iron phosphate-II | r2SCAN+U | incompressibility 111 GPa; vs observed: bulk modulus = 104 GPa (high-pressure neutron powder diffraction)
La6As2PSe3 (space group C2/m) | r2SCAN+rVV10 | incompressibility 74 GPa
lithium zirconium nitride (Li2ZrN2) (space group P-3m1) | r2SCAN | incompressibility 143 GPa
La4GeAs2 (space group I-42d) | r2SCAN+rVV10 | incompressibility 63 GPa
Cu4O3 (space group I41/amd) | r2SCAN | incompressibility 140 GPa
PrAlO3 (space group R-3c) | r2SCAN0 | incompressibility 217 GPa
CsCeS2F (space group P21/m) | r2SCAN+rVV10 | incompressibility 28 GPa
Cr2UO6 (space group P-31m) | r2SCAN+U | incompressibility 218 GPa
Li2BaCrO4 (space group I-42m), on the lattice of Li2SrCrO4 | PBEsol | incompressibility 129 GPa
Ni6Zn2N (space group P4/mmm) | SevenNet-0 (machine-learned potential) | incompressibility 190 GPa
Mg6RhPd5 (space group Cmmm) | r2SCAN | incompressibility 108 GPa
Ti5Pt2C4 (space group R-3m) | r2SCAN | incompressibility 229 GPa
ordered Ba2SiN2BrI0.5Cl0.5 (space group P1) | MACE-MPA-0 (machine-learned potential) | incompressibility 33 GPa
Fe3AlSi2 (space group P4/mmm) | PET-OMat-S (machine-learned potential) | incompressibility 211 GPa
BaSrCuZn (space group R3m) | SevenNet-l3i5 (machine-learned potential) | incompressibility 9 GPa
K2SrZn2O4 (space group C2/m) | r2SCAN | incompressibility 59 GPa
Fr2NaScF6 (space group Fm-3m) | r2SCAN | incompressibility 39 GPa
Zr2Ir2Al (space group Immm) | r2SCAN | incompressibility 185 GPa
Pd2AgGa (space group P4/mmm) | r2SCAN | incompressibility 145 GPa
Fe4Co3 (space group R-3m) | r2SCAN | incompressibility 198 GPa
LiY2CuSe4 (space group P21/c) | r2SCAN | incompressibility 57 GPa
NbWGeC3 (space group P3m1) | PET-MAD-S 1.6 (machine-learned potential) | incompressibility 191 GPa
Hf5S8 (space group C2/m) | r2SCAN | incompressibility 76 GPa
Ba2AuZn2 (space group C2/m) | r2SCAN | incompressibility 29 GPa